DFT-PBEsol run on NaAlH4 (sodium aluminum hydride) (I-4, No. 82), window: 120 400 finished: highest zone-centre vibrational wavenumber excluding the longitudinal-optical (LO) shift = 1728 1/cm [experiment: NaAlH4 (I41/a): highest zone-centre phonon 1762 cm⁻¹ (Raman)]
DFT-r2SCAN run on lutetium cobalt silicide LuCoSi3 (Cmmm, No. 65) finished: highest zone-centre vibrational wavenumber excluding the longitudinal-optical (LO) shift = 463 1/cm, frequency of the lowest-lying optical mode = 79 1/cm, vibrational frequency of lutetium moving in phase with its own copies = 106 1/cm
DFT-r2SCAN run on orthorhombic lanthanum tantalate finished: highest zone-centre vibrational wavenumber excluding the longitudinal-optical (LO) shift = 828 1/cm, dominant Raman peak position (120–400 cm⁻¹ window) = 384 1/cm, Raman efficiency of the most intense line between 120 and 400 cm⁻¹ = 130.1 10⁻⁹ per cm and steradian, combined scattering efficiency of all Raman peaks from 120 to 400 cm⁻¹ (longitudinal optical phonons omitted) = 644.2 10⁻⁹ per cm and steradian, Raman area ratio A_peak/A_total (strongest peak within 120–400 cm⁻¹ over full spectrum) = 12 % [experiment: LaTaO4 (P21/c): highest zone-centre phonon 832 cm⁻¹ (polycrystal, 97.5% dense, infrared reflectivity fit)]
DFT-r2SCAN run on La(CN2)F (Cmcm, No. 63) finished: highest zone-centre vibrational wavenumber excluding the longitudinal-optical (LO) shift = 2086 1/cm, dominant Raman peak position (120–400 cm⁻¹ window) = 306 1/cm, Raman efficiency of the most intense line between 120 and 400 cm⁻¹ = 242.2 10⁻⁹ per cm and steradian, combined scattering efficiency of all Raman peaks from 120 to 400 cm⁻¹ (longitudinal optical phonons omitted) = 933.6 10⁻⁹ per cm and steradian, Raman area ratio A_peak/A_total (strongest peak within 120–400 cm⁻¹ over full spectrum) = 22 %
r2SCAN+rVV10 run on SnGeCl2F2 (P21, No. 4) finished: highest zone-centre vibrational wavenumber excluding the longitudinal-optical (LO) shift = 444 1/cm, dominant Raman peak position (120–400 cm⁻¹ window) = 239 1/cm, Raman efficiency of the most intense line between 120 and 400 cm⁻¹ = 222.5 10⁻⁹ per cm and steradian, combined scattering efficiency of all Raman peaks from 120 to 400 cm⁻¹ (longitudinal optical phonons omitted) = 951.2 10⁻⁹ per cm and steradian, area fraction of the most intense Raman band in the 120–400 cm⁻¹ range among all bands above 50 cm⁻¹ (excluding longitudinal modes) = 16 %
DFT-r2SCAN run on LaAuAl3 intermetallic (I4mm, No. 107) finished: highest zone-centre vibrational wavenumber excluding the longitudinal-optical (LO) shift = 342 1/cm, frequency of the lowest-lying optical mode = 83 1/cm, vibrational frequency of lanthanum moving in phase with its own copies = 102 1/cm
DFT-r2SCAN run on MgNb2O6 (magnesium niobate) (R3, No. 146) finished: highest zone-centre vibrational wavenumber excluding the longitudinal-optical (LO) shift = 907 1/cm, dominant Raman peak position (120–400 cm⁻¹ window) = 177 1/cm, Raman efficiency of the most intense line between 120 and 400 cm⁻¹ = 825.9 10⁻⁹ per cm and steradian, combined scattering efficiency of all Raman peaks from 120 to 400 cm⁻¹ (longitudinal optical phonons omitted) = 3132.6 10⁻⁹ per cm and steradian, Raman area ratio A_peak/A_total (strongest peak within 120–400 cm⁻¹ over full spectrum) = 16 % [experiment: MgNb2O6 (Pbcn): highest zone-centre phonon 906.8 cm⁻¹ (powder, doped, Raman)]